Simulation summary

Formula, Symmetry, Case, Method, Result, observed
half-Heusler TiIrAs, "F-43m, no. 216", temperature: 300, "Boltzmann equation in PET-MAD, on a structure that the potential relaxed and DFT didn't", "mean lattice thermal conductivity at 300 K by the Boltzmann equation in a learned potential 20.99 W/(m K); lattice thermal conductivity in its best direction at 300 K by the Boltzmann equation in a learned potential 20.99 W/(m K); lattice thermal conductivity in its worst direction at 300 K by the Boltzmann equation in a learned potential 20.99 W/(m K); ratio of the best direction's lattice thermal conductivity to the worst's at 300 K by the Boltzmann equation in a learned potential 1.00; mean lattice thermal conductivity with one isotope of each element at 300 K by the Boltzmann equation in a learned potential 21.22 W/(m K); mean width of the phonons, as a share of their frequency, at 300 K by the Boltzmann equation in a learned potential 0.5 %", -
three-coordinate F in the HfO2 layer of a HfO2 (2.4 nm)/SiO2 (1 nm) gate stack with an interface dipole of +0.2 V, -, -, "r2SCAN (Freysoldt)", binding energy 0.000 eV; log10 of the threshold drift in mV -1.19; log10 of the gate leakage in A/cm² -2.66; log10 of the telegraph noise in µV 1.96, -
Ru2AlSi, P4/mmm, 1 + 1 superlattice, SevenNet-0 (machine-learned potential), volume 13.0 Å³/atom, -
cubic ruthenium ditelluride, -, -, DFT-PBEsol, volume 21.6 Å³/atom, volume = 21.75 Å³/atom (diffraction)